Computed values

According to HSE06 hybrid DFT, In₄Al₂Sb₃As₃ in P-4m2 (biaxial ε_∥ = -2.4%, (001) plane) has a computed band gap of 0.40 eV. At the r²SCAN+rVV10 level, Rb4NaCuO2Se in P4/mmm shows an energy above hull of 47 meV/atom, a cohesive energy of 3.07 eV/atom and a density of 3.49 g/cm³. At the r2SCAN meta-GGA level, LaAuInGa in F-43m (remark: metallic, and in good metals electrons carry most of the heat) shows a bulk over shear modulus of 7.09, a longitudinal sound speed of 3.03 km/s, a transverse sound speed of 1.05 km/s, a mean sound speed of 1.19 km/s, a Debye temperature of 124 K and a minimum lattice thermal conductivity of 0.35 W/(m K). At the r²SCAN+rVV10 with HSE06 band edges level, PdSe₂(001) with a tetragonal BaTiO₃(100) overlayer shows a valence offset (film less substrate) of -1.90 eV. According to r2SCAN meta-GGA, La₆MoO₁₂ in R-3 has a field gradient Vzz (La) of -20.0 ×10²¹ V/m², a field gradient's asymmetry (La) of 0.56, a quadrupole coupling size (La) of 99.8 MHz, a highest NQR line (La) of 20.7 MHz, a field gradient Vzz (Mo) of 5.81 ×10²¹ V/m² and a field gradient's asymmetry (Mo) of 0.00. According to HSE06 + SOC, electrons in Tl₃NbS₄ in I-43m has a highest power factor over relaxation time (300 K) of 6.4 ×10¹⁰ W/(m K² s), a highest power factor over relaxation time (600 K) of 20 ×10¹⁰ W/(m K² s) and a highest power factor over relaxation time (900 K) of 35 ×10¹⁰ W/(m K² s). At the r²SCAN+D3(BJ) level, Bi substituting for Y (8-fold site) in Y5Ge3 in P63/mcm (1 in 20) shows a density of states within about 0.4 eV of the Fermi level of 0.548 states/eV per atom. At the r2SCAN meta-GGA level, In2S3 in R-3 shows a bulk modulus of 61 GPa. In the lab, In2S3 (I41/amd) shows a bulk modulus of 57 GPa (powder, 300 K, synchrotron X-ray diffraction in a diamond anvil cell). According to r2SCAN meta-GGA, SrPdCuIn in R3m has an elastic constant (C11) of 120 GPa, an elastic constant (C12) of 63.1 GPa, an elastic constant (C13) of 19.6 GPa, an elastic constant (C33) of 68.3 GPa, an elastic constant (C44) of 13.6 GPa and an elastic constant (C14) of -1.3 GPa. At the r2SCAN meta-GGA level, CeMnFeB6 in Imm2 (no spin) shows a bulk modulus of 254 GPa. At the r2SCAN meta-GGA level, berthierite (FeSb2S4) in Pnma (at 300 K) shows a lattice thermal conductivity (a) of 0.94 W/(m K), a lattice thermal conductivity (b) of 2.2 W/(m K) and a lattice thermal conductivity (c) of 0.73 W/(m K). According to r2SCAN meta-GGA, Mg₃Ag₂Zn₂P₄ in P-3m1 has an absorption of a small sphere in water (400 to 700 nm) of 5.6 μm²/μm³ and an absorption of a small sphere in water (700 to 1350 nm) of 1.4 μm²/μm³. According to r2SCAN meta-GGA, CuIr₅S₈ in F-43m has a states at the Fermi level per eV per atom of its element (Cu 3d) of 0.24, a states at the Fermi level per eV per atom of its element (Ir 5d) of 0.49 and a states at the Fermi level per eV per atom of its element (S 3p) of 0.32. At the r2SCAN meta-GGA level, Lu3Co11B4 in P6/mmm shows a density of 9.78 g/cm³, an energy above competing phases of 31 meV/atom, a cohesive energy of 5.30 eV/atom and a states at Fermi level of 0.61 per eV per atom. At the DD-RSH-CAM level, a nitrogen atom occupying a selenium lattice site in CsCdAsSe₃ in P2₁/c (Wyckoff 4e, x = 0.34, y = 0.65, z = 0.63) shows a transition level above valence band (+1/0) of 0.76 eV, a transition level below conduction band (+1/0) of 2.72 eV, a transition level above valence band (0/-1) of 1.86 eV and a transition level below conduction band (0/-1) of 1.62 eV. According to r2SCAN meta-GGA, CdZn₇S₅Se₃ in P3m1 has a lattice constant a of 3.922 Å, a lattice constant c of 25.78 Å, a density of 4.678 g/cm³ and a mean distance to the nearest neighbour of 2.370 Å. At the r²SCAN+rVV10 level, AgIrBr₆ in C2/m shows a nearest neighbours (Ir–Br) of 2.46 Å and a nearest neighbours (Ag–Br) of 2.57 Å. At the r2SCAN meta-GGA level, MgIr₃ in P6₃/mmc shows a density of 17.20 g/cm³, an energy above competing phases of 206 meV/atom, a cohesive energy of 5.84 eV/atom and a states at Fermi level of 1.40 per eV per atom. According to r2SCAN meta-GGA, SrNi₂Ge₂ in I4/mmm has a resistivity rise at 300 K of 0.34 % per K, a resistivity at 77 K of 8.5 μΩ cm, a resistivity of 8nm wire along best of three axes at 300 K of 50 μΩ cm, a current weighted mean free path at 300 K of 3.3 nm, a Drude lifetime at 300 K of 4.7 fs and an electronic thermal conductivity by Wiedemann Franz at 300 K of 19 W/(m K). At the r²SCAN+rVV10 level, AgP15 in P-1 (at 600 K) shows a frequency below which heat is carried (50%) of 134 cm-1 and a frequency below which heat is carried (90%) of 227 cm-1. At the r²SCAN+rVV10 level, CsLiZnTe2 in I-4m2 shows an electron density of states mass of 0.23 m_e, an effective density of conduction states at 300 K of 2.7e+18 per cm³, a distance to the next conduction band of 0.91 eV, a hole mass of 0.87 m_e, a hole density of states mass of 2.4 m_e and an effective density of valence states at 300 K of 9.2e+19 per cm³. According to r²SCAN + SOC, LiSn₂IBr₄ in C2/m has a valence spin splitting of 0.00 meV, a valence spin splitting coefficient α of 0.00 eV Å, a conduction spin splitting of 0.00 meV and a conduction spin splitting coefficient α of 0.00 eV Å. At the r2SCAN meta-GGA level, a random alloy of GdAl0.25Ga0.75O3 in Pnma shows a mean sizes of spin moments in atomic spheres (Gd) of 6.86 μB. At the r²SCAN+rVV10 level, SiP in R-3m shows a nearest neighbours (Si–P) of 2.26 Å.